Calculated properties

When ZnPd2Cu [Fm-3m] (-0.8% biaxial strain in the (110) plane) is calculated with DFT-PBEsol, the V/N is 13 Å³/atom. We ran DFT (r2SCAN) on monoclinic Ba7MnO16Sr8 [C2/m] and found that its V/N is 19 Å³/atom. When tetragonal Ag4Ba2InSn3 [P-4m2] is calculated with DFT (r2SCAN), the V/N is 27 Å³/atom. When Ga4PAs3 [Amm2] is calculated with DFT (r2SCAN), the V/N is 22 Å³/atom. When tetragonal Cr7Mo [I4/mmm] is calculated with DFT-PBEsol, the V/N is 12 Å³/atom. We ran r2SCAN+rVV10 on monoclinic BiBr6NaRb2 [P21/c] and found that its V/N is 34 Å³/atom. We ran DFT-PBEsol on LaPt2Al2 [P4/mmm] and found that its V/N is 19 Å³/atom. When IrAl5 [Pmmm] (+2.4% biaxial strain in the (010) plane) is calculated with hybrid DFT (HSE06), the V/N is 15 Å³/atom. When tetragonal Ca4GeS5 [I4] is calculated with vdW-DF-cx, the V/N is 22 Å³/atom. When monoclinic Li3Mn3O10Ti2 [C2/m] is calculated with r2SCAN+U, the V/N is 10 Å³/atom. When monoclinic BiSb3Se6 [Pm] is calculated with r2SCAN+D3(BJ), the V/N is 28 Å³/atom. When triclinic As3GeHg2PSn [P1] is calculated with DFT (r2SCAN), the V/N is 26 Å³/atom. We ran DFT (r2SCAN) on rhombohedral BiO6Rb2Te [R-3m] and found that its V/N is 17 Å³/atom. When trigonal ordered Hg0.25Zn0.75Se [P3m1] is calculated with hybrid DFT (HSE06), the V/N is 25 Å³/atom. We ran PET-MAD-S 1.6 (machine-learned potential) on SrZrN2 [R-3m] and found that its V/N is 15 Å³/atom. We ran r2SCAN+rVV10 on rhombohedral AcI6In2Tl [R3] and found that its V/N is 47 Å³/atom. When rhombohedral Mg2S2Te3Zn3 [R3m] (-1% uniaxial strain along [1-100]) is calculated with DFT-PBEsol, the V/N is 26 Å³/atom. When monoclinic CrF7Pb2 [P21/c] is calculated with r2SCAN+U, the V/N is 15 Å³/atom. Experiment gives it a volume of 14.65 Å³/atom (293 K, diffraction). We ran DFT (r2SCAN) on tetragonal Ce2MgSi2 [P4/mbm] and found that its V/N is 24 Å³/atom. When tetragonal Al2CO [P-4m2] (+3% biaxial strain in the (001) plane) is calculated with MACE-MPA-0 (machine-learned potential), the V/N is 12 Å³/atom. We ran DFT (r2SCAN) on monoclinic AgLi2NpS4 [P2/m] and found that its V/N is 19 Å³/atom. We ran r2SCAN+U on monoclinic Co8O32S7Te [Pm] and found that its V/N is 11 Å³/atom. We ran hybrid DFT (HSE06) on EuC2 [I4/mmm] (+3% biaxial strain in the (001) plane) and found that its V/N is 19 Å³/atom. In experiments on unstrained EuC2 (C2/c), the volume is 18.70 Å³/atom (298 K, diffraction). We ran HSE06+D3 on cubic O3Sc2 [Ia-3] and found that its V/N is 12 Å³/atom. In experiments on it, the volume is 11.89 Å³/atom (296 K, diffraction). When monoclinic Mg2N8Si5 [Cc] is calculated with DFT (r2SCAN), the V/N is 11 Å³/atom. We ran AM05 on TiPdNiSi [F-43m] and found that its V/N is 13 Å³/atom. When trigonal CGeZn [P-3m1] is calculated with DFT (r2SCAN), the V/N is 15 Å³/atom. We ran PET-MAD-S 1.6 (machine-learned potential) on tetragonal Ru2Si3 [P-4c2] and found that its V/N is 14 Å³/atom. In the lab, Ru2Si3 (P-4c2) shows a volume of 13.47 Å³/atom (diffraction). We ran r2SCAN+rVV10 on Ca4Bi2O [P21/m] and found that its V/N is 29 Å³/atom. We ran HISS on orthorhombic GeHfMo [Pnma] (+3% biaxial strain in the (100) plane) and found that its V/N is 17 Å³/atom. When monoclinic NbNi2SeTe2 [P21/m] is calculated with r2SCAN+rVV10, the V/N is 22 Å³/atom. When monoclinic Np2Rb2Se6Sn [C2/m] is calculated with r2SCAN+rVV10, the V/N is 34 Å³/atom.